G0W0 from r2SCAN gives ordered Cs₀.₅Li₀.₅Si [Fd3̄m] (start: r²SCAN) a smallest direct quasiparticle gap from G0W0 on top of r2SCAN of 1.59 eV and an Eg,dir − Eg (G0W0 on r2SCAN) of 0.00 eV.
Experiment gives Zn3Ta2O8 (C2/c) a band gap of 4.5 eV (powder, UV-Vis diffuse reflectance). G0W0 from r2SCAN predicts that Zn₃Ta₂O₈ [C2/c] (start: r²SCAN) has a smallest direct quasiparticle gap from G0W0 on top of r2SCAN of 5.87 eV and an Eg,dir − Eg (G0W0 on r2SCAN) of 0.05 eV.
G0W0 from r2SCAN predicts that ordered Hg₀.₅Cd₀.₅Te [R3m] has a smallest direct quasiparticle gap from G0W0 on top of r2SCAN of 0.52 eV and an Eg,dir − Eg (G0W0 on r2SCAN) of 0.00 eV.